Calculated properties

Within HSE06, AuAsTe2 (P2, no. 3) is found to have a calculated energy gap of 0.9 eV.
Experimentally, LaCuOS (P4/nmm) has a band gap of 3.1 eV (ZrCuSiAs type, direct). LaCuOS (P4/nmm) was studied in PBE0, where its calculated energy gap equals 3.7 eV.
BaSrLaTaO6 (Cm, no. 8) (-3% strain applied along the [001] axis) was studied in AM05, where its calculated energy gap equals 3.6 eV.
Within r2SCANh, LuNb3O6 (P63/mcm) is found to have a calculated energy gap of 2.0 eV.
Within LDA, Ni3Ag2In (C2, no. 5) is found to have a calculated energy gap of 0.0 eV.
PbLu2S4 (Pnma) was studied in HSE06, where its calculated energy gap equals 2.9 eV.
Within OFR2, Ba2SnSb2 (Immm, no. 71) is found to have a calculated energy gap of 0.0 eV.
Experimentally, ThAsSe (P4/nmm) has a band gap of 0 eV (metallic, no gap). Within HSE06, ThAsSe (P4/nmm, no. 129) is found to have a calculated energy gap of 0.0 eV.
Within M05, AuAlSe2 (I-42d, no. 122) is found to have a calculated energy gap of 2.4 eV.
Within HSE06, Na3SrEu2Sb2As (Amm2, no. 38) is found to have a calculated energy gap of 1.1 eV.
In experiments on SrPbO3 (Pnma), the band gap is 1.76 eV (optical). Within r2SCAN, orthorhombic perovskite strontium plumbate is found to have a calculated energy gap of 1.0 eV.
Y2MgInC (P4/mmm, no. 123) was studied in r2SCAN, where its calculated energy gap equals 0.0 eV.
Within HSE06, Pb8Se5S (C2/m) is found to have a calculated energy gap of 0.0 eV.
Eu3VO6 (Cmc2_1, no. 36) was studied in HSE06, where its calculated energy gap equals 0.0 eV.
Within r2SCAN, Sc4Rh2PdGa (R-3m) is found to have a calculated energy gap of 0.0 eV.
Within HSE06, MgCd2Sc6Pb3 (C2/m) is found to have a calculated energy gap of 0.0 eV.
Within HSE06, HoAgTe2 (P-42_1m, no. 113) (remark: 4f levels left out) is found to have a calculated energy gap of 1.4 eV.
InSbSe2 (R-3m, no. 166) was studied in r2SCAN+rVV10, where its calculated energy gap equals 0.0 eV.
CsRuIrAs2 (I-4m2, no. 119) was studied in HSE06, where its calculated energy gap equals 0.0 eV.
When Zn3WN4 (Pmn21) is measured, the band gap is 4.0 eV (powder, diffuse reflectance). Zn3WN4 (I-42m, no. 121) was studied in r2SCAN, where its calculated energy gap equals 2.5 eV.
TlCu7In8S16 (I-4, no. 82) was studied in r2SCANh, where its calculated energy gap equals 0.6 eV.
MgB2O4 (magnesium metaborate) (Pccn, no. 56) was studied in HSE06, where its calculated energy gap equals 7.7 eV.
Si7Ge2Sn5 (R3m, no. 160) (external pressure of 4 GPa) was studied in GW (G0W0@r2SCAN), where its calculated energy gap equals 0.6 eV.
Within HSE06, Lu6Mg5Ge5O24 (I-42d, no. 122) is found to have a calculated energy gap of 5.0 eV.
AuFe2Zn (P4/mmm, no. 123) was studied in MN12-SX, where its calculated energy gap equals 0.0 eV.
Ca4Mn4Sn3Ge (I4mm, no. 107) was studied in HSE06 (remark: not the ground state), where its calculated energy gap equals 0.0 eV.
Within HSE06+D3(BJ), pyrophyllite dehydroxylate (Al2Si4O11) ((001)-plane biaxial strain: +2.25%, cell clamped out of plane) is found to have a calculated energy gap of 6.0 eV.
LaGaSe2 (R-3m, no. 166) was studied in HSE06, where its calculated energy gap equals 1.6 eV.
TlInCl6 (C2, no. 5) ((001)-plane biaxial strain: -3.6%, cell clamped out of plane) was studied in r2SCAN+D3(BJ), where its calculated energy gap equals 2.9 eV.
C20H42S2 (P-1, no. 2) was studied in HSE06, where its calculated energy gap equals 5.7 eV.
Within HSE06, a random solid solution of MgxCr1−xO (x = 0.75) (Fm-3m, no. 225) (remark: The cell didn't keep the structure that is given, since it was strained by 5%, so its values are those of a distorted form) is found to have a calculated energy gap of 2.1 eV.
Within HSE06, Ni2BiSbAsP (P21) is found to have a calculated energy gap of 0.0 eV.